Simulation summary

tetragonal NdSF (No. 129) was studied in HSE06 hybrid DFT, where its high-frequency dielectric constant equals 5.11, its index of refraction (n) equals 2.26, its birefringence Δn equals 0.261, its below-bandgap Fresnel reflectance equals 0.149 and its electronic polarisability equals 7.45 Å³ per formula unit. When it is measured, the refractive index is 2.04 (at 589 nm, middle principal value).

Sr3Ni4P4 (Immm) was studied in r2SCAN meta-GGA, where its optical dielectric constant (real part, 633 nm) equals -0.02 and its ε″(633 nm) equals 9.8.

V3PdN (Cmcm) was studied in r2SCAN meta-GGA, where its calculated bandgap energy equals 0.0 eV.

Within r2SCAN+rVV10, orthorhombic MnYCsS3 (No. 63) is found to have a net spin moment of 0.0 Bohr magnetons per atom.

Within PBEsol+DMFT at 600 K with U = 5 eV and a fixed double counting, paramagnetic, hexagonal Cu9Mn3La2As7 (No. 174) (u: 5.0, double counting: fixed, bands: pbesol, kelvin: 600) is found to have an energy gap from paramagnetic DMFT of 0.0 eV, a maximum persistent local moment μ_loc (one Cartesian component, paramagnetic DMFT) of 3.84 μB and a maximum DMFT instantaneous local moment √⟨m_z²⟩ of 3.94 μB.

ZnFeCr4O8 (F222) was studied in r2SCAN+U, where its modulus of rigidity equals 72 GPa and its Young's modulus equals 192 GPa.

tetragonal AlZnCu2S4 (No. 121) was studied in r2SCAN meta-GGA, where its modulus of rigidity equals 30.1 GPa, its Young's modulus equals 80.6 GPa, its negative ratio of transverse to axial strain equals 0.34, its crystallographic density Dx equals 3.91 g/cc, its bulk modulus (K) equals 83.7 GPa and its universal anisotropy equals 1.1.

triclinic Ga3Ca8 (No. 2) was studied in r2SCAN meta-GGA, where its net spin moment equals 0.0 Bohr magnetons per atom.

Within N12, BaPdO3 (P63/mmc) (remark: doubtful) is found to have a hole effective mass (harmonic mean over directions) of 3.154 m_0.

Nd3GaO6 (Cmc21) was studied in HSE06 hybrid DFT (remark: 4f levels left out), where its calculated minimum direct band gap equals 5.45 eV.

monoclinic Sr2Sb2O7 (No. 12) was studied in sX-LDA, where its calculated bandgap energy equals 4.0 eV. Measurements on Sr2Sb2O7 (orthorhombic, Imma) find a band gap of 4.3 eV (powder, UV-vis diffuse reflectance).

Within r2SCAN meta-GGA, MgCd4Te5 (I-4m2) is found to have a bulk elastic modulus of 39 GPa.

Within r2SCAN meta-GGA, LaIrH6 (R-3m) (+1.2% biaxial strain in the (11-20) plane) is found to have a lowest optical phonon frequency at Γ (imaginary shown as negative) of 64.30 cm⁻¹, an average electronic part of the relative permittivity of 6.083 and a static refractive index n(0) averaged over directions of 2.466.

zinc blende CdSe was studied in DFT (PBEsol), where its electron effective mass m* equals 0.05 m_0. In experiments on CdSe (F-43m), the electron mass is 0.119 m_e (film, doped, 10.5 nm, 4.2 K, cyclotron resonance).

Ba2Au6Ga (P-3m1) was studied in r2SCAN meta-GGA, where its Ba 5d projected DOS at the Fermi level (states/eV per Ba atom) equals 0.35, its Au 5d projected DOS at the Fermi level (states/eV per Au atom) equals 0.070, its Ga 4s projected DOS at the Fermi level (states/eV per Ga atom) equals 0.12 and its Ga 4p projected DOS at the Fermi level (states/eV per Ga atom) equals 0.43.

Within r2SCAN meta-GGA, monoclinic Ga3Ag2La2 (No. 12) is found to have an average Bader charge of La of 1.37 e, an average Bader charge of Ag of -0.73 e and an average Bader charge of Ga of -0.42 e.

Within r2SCAN meta-GGA, tetragonal Al4Zn3Sr (No. 123) is found to have a NN Zn–Zn separation of 2.50 Å, a shortest Zn–Al bond length of 2.59 Å and a shortest Sr–Zn bond length of 3.28 Å.

Within r2SCAN+D3, ZrSiO4 (I41/amd) is found to have a static relative permittivity of 12. When it is measured, the static permittivity is 12 (tetragonal).

Within r2SCAN+rVV10 shifted to the HSE06 gap, monoclinic C6H14ClNO (No. 4) is found to have a real part of the refractive index at 589 nm with the electric field 33° off the a axis of 1.58, a nb(589 nm) of 1.60 and a principal refractive index at 589 nm (axis inclined 22° to c) of 1.61.

Within GW (G₀W₀@r2SCAN), monoclinic CrAl3O6 (No. 7) is found to have a calculated bandgap energy of 5.0 eV.

hexagonal Al3MnNi2Y3 (No. 189) was studied in r2SCAN meta-GGA, where its crystallographic density Dx equals 5.112 g/cc, its average nearest-neighbour interatomic distance equals 2.731 Å, its cell parameter a equals 6.983 Å, its c equals 4.000 Å and its avg. NN distance at the Mn site (6 neighbors) equals 2.633 Å.

rhombohedral ZnPd8Y3 (No. 160) was studied in r2SCAN meta-GGA, where its formation energy per atom equals -0.7 eV/atom.

Within the relaxation of a second structure type (r2SCAN), hexagonal CaNaSb (No. 189) is found to have a DFT energy gap shift ΔEg on adopting the C1_b (half-Heusler) structure of 0.60 eV and a relative change in volume on going to the half-Heusler phase of 15.0 %.

orthorhombic ordered BaSn0.5Ge0.5 (No. 38) was studied in HSEsol, where its calculated bandgap energy equals 0.0 eV.

orthorhombic Hf3Sc (No. 63) was studied in r2SCAN meta-GGA, where its atomic volume equals 23 Å^3/atom.

Within r2SCAN meta-GGA, monoclinic ZnAg3 (No. 12) is found to have a n(Ag 4d) per atom summed over filled states of 9.9, an occupied Ag 4d band center relative to the Fermi level of -5.00 eV, a n(Zn 3d) per atom summed over filled states of 10 and an occupied Zn 3d band center relative to the Fermi level of -7.68 eV.

Within r2SCAN meta-GGA, orthorhombic PdZnMgO4 (No. 74) is found to have a vibrational free energy at 50 K of 72 meV atom⁻¹, a vibrational free energy at 100 K of 71 meV atom⁻¹, a vibrational free energy at 200 K of 65 meV atom⁻¹, a vibrational free energy at 298 K of 51 meV atom⁻¹, a vibrational free energy at 600 K of -24 meV atom⁻¹ and a vibrational free energy at 1000 K of -180 meV atom⁻¹.

Within DFT (PBEsol), MnCoNi4 (Pmm2) (at 20 GPa) is found to have a lowest optical phonon frequency at Γ (imaginary shown as negative) of 125.2 cm⁻¹.

Within r2SCAN meta-GGA, orthorhombic InSc3O (No. 47) is found to have a shortest Sc–O bond length of 2.15 Å and a shortest Sc–In bond length of 3.13 Å.

Ba3HfZr2O9 (P-3m1) was studied in DFT (PBEsol), where its average electronic part of the relative permittivity equals 4.878, its static refractive index n(0) averaged over directions equals 2.209 and its birefringence n∥ − n⊥ relative to the optic axis equals 0.000.

tetragonal GaFePt2 (No. 123) was studied in r2SCAN meta-GGA, where its bare conduction-electron plasma energy Ep equals 4.62 eV, its minimum unscreened ħω_p over polarizations equals 3.70 eV, its ħω of the lowest plasmon equals 18.24 eV, its αs (opaque sample) equals 41 %, its daylight transmission at 10 nm thickness equals 18 % and its width of the energy range where the principal components of Re ε differ in sign equals 0.00 eV.

tetragonal TiSrO3 (-3% (001) biaxial strain) was studied in DFT (PBEsol), where its lowest optical phonon frequency at Γ (imaginary shown as negative) equals -172.4 cm⁻¹, its average electronic part of the relative permittivity equals 6.345, its static refractive index n(0) averaged over directions equals 2.519 and its birefringence n∥ − n⊥ relative to the optic axis equals -0.038. In experiments on unstrained TiSrO3 (Pm-3m), the electronic permittivity is 6.2 (square of refractive index). In experiments on unstrained TiSrO3 (cubic, Pm-3m), the refractive index is 2.38 (at 656.3 nm). In experiments on unstrained TiSrO3 (phase not stated), the size of the birefringence is 0.001 (single crystal, 99% 18O-substituted, ferroelectric, approximate low-temperature maximum, zero field, rotating analyzer).